DFT results

1. Nb2CSn MAX phase in P6_3/mmc: DFT-PBE (remark: doubtful: it includes the strain energy of another functional's geometry) formation energy -0.50 eV per atom
2. MgRuAl2 in P4/mmm: DFT (r2SCAN) formation energy -0.42 eV per atom
3. BeF2 in I-4m2: DFT (r2SCAN) formation energy -3.48 eV per atom; vs measured: BeF2 (quartz type, P3121): formation enthalpy -1026.8 kJ/mol (298 K)
4. NiVO3 in P-1: r²SCAN+rVV10 formation energy -2.10 eV per atom
5. ordered GaP0.5As0.5 in Pm: MACE-MPA-0 (machine-learned potential) formation energy -0.39 eV per atom
6. BaNb2O6 in Pbam: DFT (r2SCAN) formation energy -3.12 eV per atom
7. L21 ScPd2Al: DFT-PBEsol formation energy -0.95 eV per atom
8. ScPd3B in Pm-3m: DFT (r2SCAN) formation energy -0.54 eV per atom
9. Zr2Au in I4/mmm: DFT (r2SCAN) formation energy -0.45 eV per atom
10. LiMg2Ag3 in P-3m1: LAK (remark: doubtful: it includes the strain energy of another functional's geometry) formation energy -0.08 eV per atom
11. Rb4InP2I in R-3m: r²SCAN+rVV10 formation energy -0.71 eV per atom
12. PbGeS2 in R-3m: DFT (r2SCAN) formation energy -0.37 eV per atom
13. Cu4HfTe4 in P-43m: r²SCAN+rVV10 formation energy -0.31 eV per atom
14. TiCuAl in Cmcm: DFT-PBE formation energy -0.33 eV per atom
15. KBF4 in P6_222: DFT-PBE formation energy -3.02 eV per atom; vs measured: KBF4 (Pnma): formation enthalpy -1882 kJ/mol, or -3.251 eV/atom (298.15 K, National Bureau of Standards critical evaluation of thermochemical measurements)
16. AgCu3Ni2Sn2 in Amm2: DFT-PBE formation energy -0.01 eV per atom